At the HSE06 level, Bi in place of Si at the interface of MoSi2(110) on Si(111) (1.95×10¹⁴ per cm²) (remark: the contact is strongly strained; a lone dopant may differ; an idealized interface; the same calculation in r2SCAN failed its lab check) shows a relative energy when substituting for Si in the bulk-like region of Si (main interface site = 0) of 1.08 eV, a site energy when replacing a host atom in the third silicon atomic layer, with the main interface site taken as zero of 0.89 eV, an impurity energy on the Si sublattice in the first atomic plane of MoSi2, referenced to the principal interfacial site of 0.00 eV and an energy at the Si site in bulk MoSi2 relative to the main interface site of 3.84 eV.
According to r2SCAN, BaRh2Zn3 in Cmcm has a mean atoms-in-molecules (AIM) basin volume for Ba of 26.5 Å^3, a mean atoms-in-molecules (AIM) basin volume for Rh of 20.9 Å^3 and a mean atoms-in-molecules (AIM) basin volume for Zn of 15.9 Å^3.
At the r2SCAN+U+rVV10 level, K2LiCu2Cl6 in C2/m shows a local magnetic moment on Cu of 0.29 μ_B.
According to PBE0, ErPdSb in F-43m has a G_iso of 51.2 GPa, a polycrystalline elastic modulus E of 131 GPa, a ν (polycrystalline) of 0.281, an elastic constant C11 of 158 GPa, an elastic constant C12 of 70.3 GPa and an elastic constant C13 of 70.3 GPa. Experimentally, it has a Young's modulus of 123 GPa (half-Heusler, polycrystal, spark plasma sintered, PEM).
According to r2SCAN+U, BaSr7MnTi7O24 in R3m (at T = 300 K) has a third- to second-order force ratio F3/F2 in percent at classical thermal displacements of 13 and a percent of heat-carrying phonon scattering due to four-phonon processes of 18.
According to PBEsol+DMFT, CoAu2CuSn4 in P3m1 has a maximum PM-phase persistent d-shell moment of 0.208 μ_B, a max. d-shell μ_inst of 1.391 μ_B and a quasiparticle mass enhancement 1/Z of 1.210.
At the r2SCAN0 level, UO in Fm-3m shows a volume per atom of 14.7 Å3/atom. In experiments on it, the volume is 14.89 Å³/atom (diffraction).
According to r2SCAN, CaTiTeO6 in P312 (at T = 300 K) has a κL of 7.1 W/m·K, an isotopically pure κph of 7.2 W/m·K, a lattice thermal conductivity at a crystallite size of 100 nm of 4.9 W/m·K, a lattice thermal diffusivity of 3.0 mm²/s, an isochoric heat capacity Cv of 2.37 MJ/(m³ K) and a specific-heat-weighted anharmonic phonon linewidth in percent of frequency of 1.7.
According to N12, Ca2AuP in R3m has a volume per atom of 26.0 Å3/atom.
According to r2SCAN, FrSnBr3 in Pm-3m has a band gap Eg neglecting spin-orbit coupling (r2SCAN) of 0.51 eV.
According to r2SCAN+rVV10, ZrBi2 in C2/m has a theoretical band gap of 0.00 eV.
According to r2SCAN with hybrid band edges, an a-Ga0.7Al0.3O1.5/4H-SiC gate stack (remark: a learned potential made the glass; this method failed a lab check: barrier for electrons) has an Ec(Ga0.7Al0.3O1.5) - Ec(4H-SiC) of -0.506 eV.
At the r2SCAN level, Tl2Sr3O6 in Pbam shows a magnetic moment of 0.00 Bohr magnetons per atom.
At the r2SCAN+rVV10 level, CsUS3 in Pm-3m shows an enthalpy of formation of -1.67 eV/atom.
According to r2SCAN+rVV10, a (110) slab of MgGaIO6 in P42nm (atoms: as cut) has a semilocal ionisation potential IP = E_vac − EV of 8.71 eV and a surface electron affinity Eea calculated with a semilocal XC functional of 6.86 eV.
At the r2SCAN+U level, BiNi2BP2O10 in P21/m shows a magnetic moment of 0.00 Bohr magnetons per atom.
According to PBEsol, Nb4AlSiC2 in P-6m2 has a theoretical band gap of 0.00 eV.
According to r2SCAN, SrPdAgSi2 in I-4m2 has a Vzz at the Sr nucleus of 0.61 ×10²¹ V/m², an asymmetry parameter of the electric field gradient at Sr of 0.00, a modulus of the strontium nuclear quadrupole coupling e²Qq/h of 4.48 MHz, a highest NQR transition frequency for Sr of 0.747 MHz, a Vzz at the Pd nucleus of 1.98 ×10²¹ V/m² and an asymmetry parameter of the electric field gradient at Pd of 0.00.
At the r2SCAN+U level, KCr3F9 in Amm2 shows an enthalpy of formation of -2.98 eV/atom.
At the PBEsol with spin–orbit coupling level, YPd2Sn in Fm-3m shows a plasma energy ħω_p of 4.3 eV, a Fermi-surface rms of the electron group velocity of 0.53 ×10⁶ m/s, a D(EF) including both spins of 0.48 per eV per atom, an electron–phonon coupling constant λ of 1.43, a transport EPC parameter of 1.68 and an energy below which phonons contribute 50% of the transport coupling constant λtr of 3.8 meV. As measured, it has an electron–phonon coupling constant of 0.7 (polycrystal, by McMillan's formula, inverted McMillan formula from Tc and the Debye temperature).
According to r2SCAN, MgPt6Sb in Fm-3m has a DOS at EF of 0.62 per eV per atom.
At the r2SCAN level, fergusonite NdNbO4 shows a Vzz at the Nb nucleus of -10.4 ×10²¹ V/m², an asymmetry parameter of the electric field gradient at Nb of 0.35, a modulus of the niobium nuclear quadrupole coupling e²Qq/h of 80.4 MHz and a highest NQR transition frequency for Nb of 13.3 MHz.
At the HSE06 level, Gd3CuSnS7 in P63 shows a theoretical band gap of 2.56 eV.
At the r2SCAN level, GdGa in Cmcm shows an enthalpy of formation of -0.70 eV/atom.